Heusler TiRu2Al (Fm-3m) was studied in WC (remark: doubtful: the average over energy may be far from the value at the Fermi level itself, and can even change the other way), where its density of states within about 0.2 eV of the Fermi energy equals 0.908 states/eV per atom. Within PBEsol, at 300 K with vibrations, ThS2 (Fm-3m) is found to have a PBEsol volume at 300 K including vibrational effects of 24.10 Å3/atom. Experimentally, ThS2 (Pnma) has a volume of 22.25 Å³/atom (diffraction). Within MACE-MPA-0+D3(BJ) (machine-learned potential), Ba2TiSiO6 (Fm-3m) (remark: without LO-TO splitting) is found to have a highest Γ-point phonon frequency of 678 cm⁻¹. Within r²SCAN, NaMnF5 (C2/c) is found to have a ρ_calc of 3.08 g/cc, an E_hull (compound itself excluded from the hull) of 22 meV atom⁻¹ and a cohesive energy of 4.03 eV per atom. AgCuWSe4 (I222) was studied in r²SCAN+D4, averaged at 300 K, where its average hole effective mass equals 1.06 mₑ. Within MACE-MPA-0 (machine-learned potential), half-Heusler HfPtGe is found to have a shear modulus (VRH average) of 52.47 GPa, a Young's modulus E in the Hill approximation of 142.2 GPa, a C11 of 206.0 GPa, a C12 of 142.4 GPa, a C44 of 73.42 GPa and a Voigt-Reuss-Hill Poisson ratio ν_VRH of 0.355. Within PET-OMAD-S (machine-learned potential), zinc-blende BeSe (F-43m) (at 12 GPa) is found to have a longitudinal wave velocity of the polycrystalline aggregate of 6.413 km s⁻¹, a shear sound speed (polycrystalline) of 3.461 km s⁻¹ and an elastic Debye temperature θD of 467.0 K. Within VASP (PBE-MBD), the system CF2(CN)2 is found to have a lattice energy of 37.2 kJ/mol and a molar volume V/n of 66.3 cm³/mol. Within PBE0, B2AsSb (P-4m2) is found to have a calculated Eg^dir of 2.192 eV. Within r²SCAN, HfTiCr2Ge2 (P-62m) is found to have a ρ_calc of 8.35 g/cc, an E_hull (compound itself excluded from the hull) of 40 meV atom⁻¹, a cohesive energy of 4.75 eV per atom and a N(EF) of 0.43 per eV per atom. Ni2GeP5 (C2/m) was studied in r²SCAN, where its ρ_calc equals 4.70 g/cc, its E_hull (compound itself excluded from the hull) equals 51 meV atom⁻¹, its cohesive energy equals 4.05 eV per atom and its N(EF) equals 0.36 per eV per atom. Within r²SCAN+D4, vanadium oxyhydroxide (Pmn2_1) is found to have a ρ_calc of 4.33 g/cc, an E_hull (compound itself excluded from the hull) of 18 meV atom⁻¹ and a N(EF) of 0.35 per eV per atom. In the lab, VO(OH) (montroseite, Pnma) shows a density of 4 g/cm³. Within r²SCAN, RaSrSnO4 (P4/nmm) is found to have an E_form of -2.6 eV per atom. Within r²SCAN+rVV10, Lu3AgSiSe7 (P6_3) is found to have a mean atomic volume of 22 Å3/atom. Within r²SCAN, GdAuAl3 (P4/mmm) (remark: the magnetic order is undecided) is found to have a net spin moment of 0.0 Bohr magnetons per atom. Within r²SCAN+rVV10, half-Heusler LiZnAs (F-43m) (at 12 GPa) is found to have a mean atomic volume of 15 Å3/atom. Within GGA-PBE, Ce2Co3Ni (R-3m) is found to have an E_form of -0.3 eV per atom. Within GGA-PBE, ordered Mg0.5Cd0.5Se (P3m1) (lattice fixed to that of MgZnSe2) is found to have a mh* (harmonic average over directions) of 0.370 mₑ. Li3P2 (Immm) was studied in r²SCAN, where its ρ_calc equals 1.81 g/cc, its cohesive energy equals 2.94 eV per atom and its N(EF) equals 0.213 per eV per atom. TiSiC2 (R3m) was studied in GGA-PBE, where its lowest optical phonon frequency at Γ (imaginary shown as negative) equals 172.0 cm⁻¹. Ba4Pd3Si5 (P-6m2) was studied in r²SCAN, where its rms Fermi velocity equals 2.19 10⁵ m/s. inverse trirutile Cr2MoO6 was studied in GGA-PBE, where its ρ_calc equals 5.26 g/cc, its E_hull (compound itself excluded from the hull) equals 22 meV atom⁻¹ and its cohesive energy equals 5.65 eV per atom. Within GGA-PBE, BaRhO3 (Pnma) is found to have a ρ_calc of 6.39 g/cc, a cohesive energy of 5.06 eV per atom and a N(EF) of 0.72 per eV per atom. Within r²SCAN, NaTi3P4 (R-3m) is found to have an E_form of -1.0 eV per atom.